Calculated properties

Crystal  Space group  Case  Functional  Remark  Result  observed
film of Cr3C2 (101) (Pnma) on LaAsTe (101) (Pnma)  -  -  r2SCAN+rVV10 with HSE06 band edges  this method failed a lab check: a barrier's change between two metals on one substrate  electron barrier 0.13 eV  -
TeOF2  P2_1  native F interstitial (F_{i}), under the most favorable growth conditions for the defect  r2SCAN+rVV10 with HSE06 band edges  -  formation energy with Fermi level at valence band top (charge -1) 3.83 eV  -
Mn-Pd-Zn-Ga compound MnPdZnGa  F-43m  -  r2SCAN  -  site moments (Mn) 3.89 μB; site moments (Pd) 0.12 μB; site moments (Ga) -0.06 μB  -
calcium lanthanum cobalt phosphide (CaLa3Co8P8)  P4/mmm  -  r2SCAN  -  electrons per atom (filled shells, La 5d) 2.2; electrons per atom (filled shells, La 4f) 0.2; band centre from the Fermi level (filled shells, La 4f) -1.88 eV; electrons per atom (filled shells, Co 3d) 8.0; band centre from the Fermi level (filled shells, Co 3d) -2.27 eV; electrons per atom (filled shells, P 3p) 3.7  -
Zr-Ta-Pd-Zn compound ZrTa2PdZn2  I4mm  -  vdW-DF-C09  doubtful: it includes the strain energy of another functional's geometry  energy of mixing from Zr3PdZn2 and Ta3PdZn2 in the P4/mmm structure 18.45 meV/atom  -
Ta2Nb4CN5  C2/m  -  r2SCAN  -  shortest distance between two atoms 2.192 Å  -
a-Co68Nb18Sc14  -  -  r2SCAN  a learned potential made the glass  harmonic heat capacity (100 K) 0.236 J/(g K); harmonic heat capacity (150 K) 0.306 J/(g K); harmonic heat capacity (200 K) 0.341 J/(g K); harmonic heat capacity (250 K) 0.359 J/(g K); harmonic heat capacity (300 K) 0.369 J/(g K); harmonic heat capacity (400 K) 0.380 J/(g K)  -
chromium rhodium oxide (CrRhO4)  Cmmm  -  r2SCAN+U  -  energy of formation -1.56 eV per atom  -
silver tin phosphide (Ag4SnP10)  R3m  -  r2SCAN + spin-orbit coupling  The undoped crystal's own electrons and holes change the coefficient by 10 μV/K or more up to 10²⁰ per cm³ at 300 K, up to 10²⁰ at 600 K and up to 10²⁰ at 900 K, and the second set's often at heavier doping and lower temperature too. Those values, of which some even have their sign reversed, hang on the overlap, and on giving electrons and holes the same relaxation time. r2SCAN can close a real gap. HSE06 gives these bands no gap  undoped Seebeck coefficient (a, 300 K) 14 μV/K; undoped Seebeck coefficient (a, 600 K) 17 μV/K; undoped Seebeck coefficient (a, 900 K) 10 μV/K; undoped Seebeck coefficient (c, 300 K) -24 μV/K; undoped Seebeck coefficient (c, 600 K) -47 μV/K; undoped Seebeck coefficient (c, 900 K) -68 μV/K  -
alpha-Tl  -  -  r2SCAN  -  isotropic shear modulus 5.83 GPa; isotropic Young's modulus 16.5 GPa; isotropic Poisson's ratio 0.415; elastic constant C11 36.7 GPa; elastic constant C12 30.2 GPa; elastic constant C13 26.9 GPa  shear modulus 2.8 GPa (hexagonal), Young's modulus 8.3 GPa, Poisson's ratio 0.45 (polycrystal, 295 K), C11 41.9 GPa (α-Tl, hcp), C12 36.6 GPa (α-Tl, hcp), C13 29 GPa (hexagonal, single crystal, 298 K, adiabatic)
copper zinc indium sulfide (CuZn2InS4)  Pmn2_1  -  r2SCAN  -  hydrostatic piezoelectric coefficient 0.7 pC/N; least principal strain coefficient in a field along the polar axis -2.08 pC/N; largest piezoelectric shear coefficient 5.2 pC/N; largest coupling of a shear thickness vibration 1.1 %  -
Ag2HgGeTe4  Pmn21  -  HSE12s  -  calculated band gap 0.37 eV  -